## scheelite-type YVO4 (space group #88)
r2SCAN results
bulk modulus B_0: 155 GPa
observed: bulk modulus = 138 GPa (powder, high-pressure XRD)

## cubic Li-Mg-In compound Li2MgIn (space group #225)
r2SCAN results
bulk modulus B_0: 33 GPa

## monoclinic yttrium rhodium gold telluride (Y6Rh2AuTe3) (space group #12)
r²SCAN+rVV10 results
bulk modulus B_0: 69 GPa

## cubic Li-Mg-Pb compound Li2MgPb (space group #225)
r2SCAN results
bulk modulus B_0: 33 GPa

## orthorhombic PbS2O3 (space group #61)
r²SCAN+rVV10 results
bulk modulus B_0: 43 GPa

## Zr2Mn3Ni4 (space group C2/m)
r2SCAN results
bulk modulus B_0: 136 GPa

## hexagonal cobalt copper germanide (Co2CuGe2) (space group #187)
r2SCAN results
bulk modulus B_0: 151 GPa

## HfSnO4 (space group Cmmm)
r2SCAN results
bulk modulus B_0: 216 GPa

## ZrPt7Si2 (space group I4/mmm)
r2SCAN results
bulk modulus B_0: 234 GPa

## MgMnCo2 (space group P4/mmm)
PBEsol results
bulk modulus B_0: 149 GPa

## monoclinic hafnium palladium nickel phosphide (Hf3Pd2Ni2P4) (space group #6)
MACE-MPA-0 (machine-learned potential) results
bulk modulus B_0: 139 GPa

## orthorhombic yttrium silicide (YSi) (space group #62)
r2SCAN results
bulk modulus B_0: 93 GPa

## Rh3Cu (space group I4/mmm)
r2SCAN results
bulk modulus B_0: 249 GPa

## tetragonal copper chromium selenide (Cu2CrSe4) (space group #111)
r²SCAN+rVV10 results
bulk modulus B_0: 30 GPa

## tetragonal Ti-Rh-Pd compound Ti8RhPd3 (space group #123)
r2SCAN results
bulk modulus B_0: 157 GPa

## trigonal Hf-V-W compound HfV8W3 (space group #156)
r2SCAN results
bulk modulus B_0: 223 GPa